Q: What does r²SCAN+rVV10 give for CsRbNa2HfO4 (space group Ima2, no. 46)?
A: The density ρ is 4.89 g/cm^3, the E_compound − E_competing phases is 57 meV/atom and the energy of cohesion is 4.71 eV atom⁻¹.

Task: estimate the an estimate of Ce³⁺'s light (PBEsol ΔSCF and a learned potential's force constants, scaled to measurement) result for CaZn(CO3)2 (space group P-4, no. 81).
Answer: predicted energy of the 5d–4f luminescence of Ce³⁺ 3.47 eV

Q: What does HSE give for Ga2ZnGeN4 (space group I-4, no. 82)?
A: The theoretical band-gap energy is 2.87 eV.
In the lab, Ga2ZnGeN4 (alloy, P63mc) shows a band gap of 3.02 eV.

Q: What does r²SCAN+U give for Ba3Bi2MnO9 (space group P-3m1, no. 164)?
A: The 3d-projected electron count per Mn site in the occupied bands is 4.9, the occupied Mn 3d band center relative to the Fermi level is -3.89 eV, the 2p-projected electron count per O site in the occupied bands is 5.1 and the occupied O 2p band center relative to the Fermi level is -2.85 eV.

Q: What does HSE give for Ag2CdSnTe3S (space group Cm, no. 8)?
A: The theoretical direct band gap is 0.66 eV, the theoretical E_g^SOC is 0.53 eV and the theoretical lowest direct bandgap including spin-orbit interaction is 0.55 eV.

Task: estimate the r²SCAN result for Zr3SiO8 (space group I-42m).
Answer: minimum optical phonon frequency ω_min at the Γ point (imaginary modes negative) 131.2 cm^-1

Q: What does r²SCAN give for SrPt5Si2 (space group Immm, no. 71)?
A: The heat of formation is -0.87 eV atom⁻¹.

Q: What does r²SCAN give for MgZn2O3 (space group Imm2, no. 44) (T = 600 K)?
A: The lattice thermal conductivity along the a axis is 17 W m⁻¹ K⁻¹, the lattice thermal conductivity along [010] is 12 W m⁻¹ K⁻¹ and the lattice thermal conductivity along [001] is 14 W m⁻¹ K⁻¹.

Task: estimate the r²SCAN+rVV10 result for MgGeN2(010) on ScAl3N4(010) [wurtzite (11-20)].
Answer: work of interfacial separation 4.11 J m⁻², shortest nearest-neighbour distance across the interface 1.87 Å and interface dipole Δ 0.53 eV

Task: estimate the r²SCAN+U result for FeScIrO6 (space group P-31c, no. 163).
Answer: Fe-site V_zz 0.66 ×10²¹ V/m², asymmetry parameter of the electric field gradient at Fe 0.00, Sc-site V_zz 1.26 ×10²¹ V/m², asymmetry parameter of the electric field gradient at Sc 0.00, Sc quadrupolar coupling constant C_Q (absolute value) 6.70 MHz and highest nuclear quadrupole resonance frequency of scandium 1.43 MHz

Q: What does r²SCAN with HSE06 band edges give for Dy replacing Ca (Dy_Ca) in ordered CaMgGe0.5Si0.5 (space group P4mm, no. 99) (Wyckoff position 1a at (0, 0, 0), chemical potentials most favourable to the defect)?
A: The formation energy with the Fermi level at midgap is 0.57 eV.

Q: What does r²SCAN give for ScZrFe2Ge2C (space group Cm)?
A: The elastic modulus c11 is 260 GPa, the elastic modulus c12 is 97.5 GPa, the elastic modulus c13 is 64.0 GPa, the elastic modulus c22 is 227 GPa, the elastic modulus c23 is 114 GPa and the elastic modulus c33 is 210 GPa.

Q: What does PET-MAD-S 1.6 (machine-learned potential) give for Al5P2AsN2 (space group I-4m2, no. 119) (at p = 1.5 GPa)?
A: The atomic volume is 15.9 A^3/atom.

Q: What does HSE give for a N antisite on the Zn site (N_Zn) in Zn2GaPN4 (space group I-4, no. 82) (position 2a, x/a = 0, y/b = 0, z/c = 0) (remark: further charges may be stable)?
A: The (+1/+2) thermodynamic transition level above the valence band edge is 0.05 eV, the (+1/+2) thermodynamic transition level below the conduction band edge is 3.83 eV, the (0/+1) thermodynamic transition level above the valence band edge is 1.32 eV, the (0/+1) thermodynamic transition level below the conduction band edge is 2.56 eV, the (−1/0) thermodynamic transition level above the valence band edge is 2.53 eV and the (−1/0) thermodynamic transition level below the conduction band edge is 1.35 eV.

Q: What does r²SCAN give for MnIr6Ga5 (space group Cmmm, no. 65)?
A: The total magnetic moment per atom is 0.40 Bohr magnetons per atom.

Q: What does r²SCAN + SOC give for MoAl5 (space group P6_322, no. 182) (remark: The undoped crystal's own electrons and holes change the coefficient by 10 μV/K or more up to 10²¹ per cm³ at 300 K, up to 10²¹ at 600 K and up to 10²¹ at 900 K, and the second set's often at heavier doping and lower temperature too. Those values, of which some even have their sign reversed, hang on the overlap, and on giving electrons and holes the same relaxation time. HSE06 gives these bands no gap)?
A: The ratio of electrical conductivity to relaxation time at room temperature without doping is 290 ×10¹⁸ per Ω m s, the ratio of electrical conductivity to relaxation time at 600 K without doping is 290 ×10¹⁸ per Ω m s and the ratio of electrical conductivity to relaxation time at 900 K without doping is 290 ×10¹⁸ per Ω m s.